Calculated properties

H2MnO2 in C2/m, -1% biaxial strain in the (001) plane by rev-vdW-DF2 → lattice parameter along the a axis 5.664 Å, b-axis lattice constant 3.284 Å, c 4.661 Å, volumetric mass density 3.407 g/cm3, nearest-neighbor distance averaged over all atoms 1.220 Å, shortest H–neighbor distance in the first coordination shell 0.980 Å [lab value: unstrained H2MnO2 (pyrochroite, P-3m1): density 3.3 g/cm³]
wurtzite zinc telluride in P63mc, No. 186, +1% uniaxial strain along [11-20] by HSE06 → lattice parameter along the a axis 4.333 Å, c 7.116 Å, volumetric mass density 5.502 g/cm3, nearest-neighbor distance averaged over all atoms 2.659 Å, shortest Te–neighbor distance in the first coordination shell 2.659 Å, d_max from Te to its first coordination shell 2.666 Å [lab value: unstrained ZnTe (hexagonal high-temperature form, P63mc): a = 4.31, c = 7.09 Å (high-temperature form, above 430 C); unstrained ZnTe (sphalerite type, F-43m): density 5.641 g/cm³ (298 K, X-ray diffraction)]
rhombohedral silver nitrate (AgNO3) in R3c, No. 161 by PBEsol → lattice parameter along the a axis 5.096 Å, c 17.09 Å, volumetric mass density 4.404 g/cm3, nearest-neighbor distance averaged over all atoms 1.492 Å [lab value: a = 5.16, c = 16.58 Å (diffraction structure determination); AgNO3 (Pbca): density 4.35 g/cm³ (298 K)]
Ag5Al in P4/mmm by r2SCAN → lattice parameter along the a axis 2.913 Å, c 11.96 Å, volumetric mass density 9.267 g/cm3, nearest-neighbor distance averaged over all atoms 2.834 Å, shortest Ag–neighbor distance in the first coordination shell 2.772 Å, d_max from Ag to its first coordination shell 2.933 Å
NbPt2Pd6 in C2/m by r2SCAN → lattice parameter along the a axis 11.76 Å, b-axis lattice constant 3.911 Å, c 6.242 Å, volumetric mass density 13.65 g/cm3, nearest-neighbor distance averaged over all atoms 2.741 Å, angle β between the conventional lattice vectors a and c 108.1 °
rhombohedral Y2PtAl6Ge4 in R-3m, No. 166 by r2SCAN → lattice parameter along the a axis 4.178 Å, c 51.42 Å
Ba3SrNb2O9 in P-3m1, +2.4% uniaxial strain along [11-20] by r2SCAN → lattice parameter along the a axis 5.976 Å, c 7.560 Å, volumetric mass density 5.810 g/cm3, nearest-neighbor distance averaged over all atoms 2.171 Å, shortest Nb–neighbor distance in the first coordination shell 1.889 Å, d_max from Nb to its first coordination shell 1.901 Å
tetragonal VNbTaO6 in P42nm, No. 102, no spin by r2SCAN → lattice parameter along the a axis 4.810 Å, c 8.694 Å, volumetric mass density 6.949 g/cm3, nearest-neighbor distance averaged over all atoms 1.964 Å
stannite-type Cu2HgSnTe4, +2.4% uniaxial strain along [001] by r2SCAN → lattice parameter along the a axis 6.203 Å, c 12.66 Å, volumetric mass density 6.521 g/cm3, nearest-neighbor distance averaged over all atoms 2.648 Å, shortest Sn–neighbor distance in the first coordination shell 2.817 Å, d_max from Sn to its first coordination shell 2.817 Å [lab value: unstrained Cu2HgSnTe4 (tetragonal, I-42m): a = 6.162 Å, density 6.66 g/cm³ (directly measured density)]
W6Cu7 in R-3m, +2% uniaxial strain along [1-100] by r2SCAN → lattice parameter along the a axis 4.857 Å, c 25.80 Å, volumetric mass density 14.87 g/cm3, nearest-neighbor distance averaged over all atoms 2.477 Å, shortest W–neighbor distance in the first coordination shell 2.428 Å, d_max from W to its first coordination shell 3.084 Å
CrB-type ScSi in Cmcm by HSEsol → lattice parameter along the a axis 3.957 Å, b-axis lattice constant 9.813 Å, c 3.629 Å [lab value: a = 3.988, b = 9.882, c = 3.659 Å (powder, experimental cell quoted from ICSD 42946, on the paper's own axes)]
orthorhombic Cr3CP in Cmcm, No. 63, no spin by PBEsol → lattice parameter along the a axis 2.850 Å, b-axis lattice constant 9.835 Å, c 7.255 Å, volumetric mass density 6.499 g/cm3, nearest-neighbor distance averaged over all atoms 1.998 Å [lab value: Cr3CP (Cmcm): a = 3.051, b = 9.702, c = 7.295 Å (on the paper's own axes)]
rhombohedral Li8NbO6 in R-3, No. 148, point defect N_O, 8.33% N by r2SCAN → lattice parameter along the a axis 5.425 Å, c 15.28 Å, ⟨dNN⟩ (dopant site, 7-fold coordination) 2.043 Å, lattice volume change on a per-atom basis 0.596 %
orthorhombic Ta4NbMo3 in Pmmm, No. 47 by r2SCAN → lattice parameter along the a axis 3.237 Å, b-axis lattice constant 4.580 Å, c 9.157 Å
monoclinic K2ZrTiO6 in Cm, No. 8 by HSE06 → lattice parameter along the a axis 10.64 Å, b-axis lattice constant 4.086 Å, c 7.049 Å, volumetric mass density 3.889 g/cm3, nearest-neighbor distance averaged over all atoms 1.963 Å, angle β between the conventional lattice vectors a and c 119.2 °
hexagonal barium oxide (BaO) in P63/mmc, No. 194, at 2 GPa by r2SCAN → lattice parameter along the a axis 4.489 Å, c 5.523 Å, volumetric mass density 5.284 g/cm3, nearest-neighbor distance averaged over all atoms 2.592 Å, shortest O–neighbor distance in the first coordination shell 2.592 Å, d_max from O to its first coordination shell 2.762 Å [lab value: BaO (rock salt, Fm-3m) at ambient pressure: density 6.001 g/cm³ (296 K, X-ray density)]
Ga4P2AsSb in Cm by r2SCAN → lattice parameter along the a axis 6.925 Å, b-axis lattice constant 3.999 Å, c 13.24 Å, volumetric mass density 4.870 g/cm3, nearest-neighbor distance averaged over all atoms 2.415 Å, mean nearest-neighbour (NN) distance of arsenic for a coordination number of 4 2.458 Å
tetragonal Mg3NbAu4 in P4/mmm, No. 123, -1% biaxial strain in the (001) plane by r2SCAN → lattice parameter along the a axis 3.078 Å, c 14.60 Å, volumetric mass density 11.45 g/cm3, nearest-neighbor distance averaged over all atoms 2.829 Å, shortest Au–neighbor distance in the first coordination shell 2.820 Å, d_max from Au to its first coordination shell 3.078 Å
L10 AuCu, point defect Zn_Cu, 1 in 16 by r2SCAN → lattice parameter along the a axis 2.898 Å, c 3.472 Å, ⟨dNN⟩ (dopant site, 12-fold coordination) 2.768 Å, lattice volume change on a per-atom basis 0.401 %
cubic neodymium hexaboride (NdB6) in Pm-3m, No. 221 by optB86b-vdW → lattice parameter along the a axis 4.128 Å [lab value: a = 4.126 Å (CaB6 type, single crystal, X-ray diffraction)]
Ba9Te2Se in C2/m by r2SCAN → lattice parameter along the a axis 8.119 Å, b-axis lattice constant 14.04 Å, c 12.41 Å, volumetric mass density 3.774 g/cm3, nearest-neighbor distance averaged over all atoms 3.673 Å, angle β between the conventional lattice vectors a and c 102.4 °
Ti2TaCu6 in P6/mmm by r2SCAN → lattice parameter along the a axis 7.323 Å, c 2.561 Å, volumetric mass density 9.186 g/cm3, nearest-neighbor distance averaged over all atoms 2.467 Å, shortest Cu–neighbor distance in the first coordination shell 2.420 Å, d_max from Cu to its first coordination shell 2.766 Å
monoclinic ZnV2Se4 in C2/m, No. 12, +1.5% biaxial strain in the (001) plane by r2SCAN → lattice parameter along the a axis 13.91 Å, b-axis lattice constant 3.503 Å, c 6.095 Å, volumetric mass density 6.057 g/cm3, nearest-neighbor distance averaged over all atoms 2.507 Å, shortest Se–neighbor distance in the first coordination shell 2.459 Å
cuprite (cuprous oxide), point defect Pt_Cu, 1 in 16 by r2SCAN → lattice parameter along the a axis 4.266 Å, ⟨dNN⟩ (dopant site, 2-fold coordination) 2.033 Å, lattice volume change on a per-atom basis 1.231 %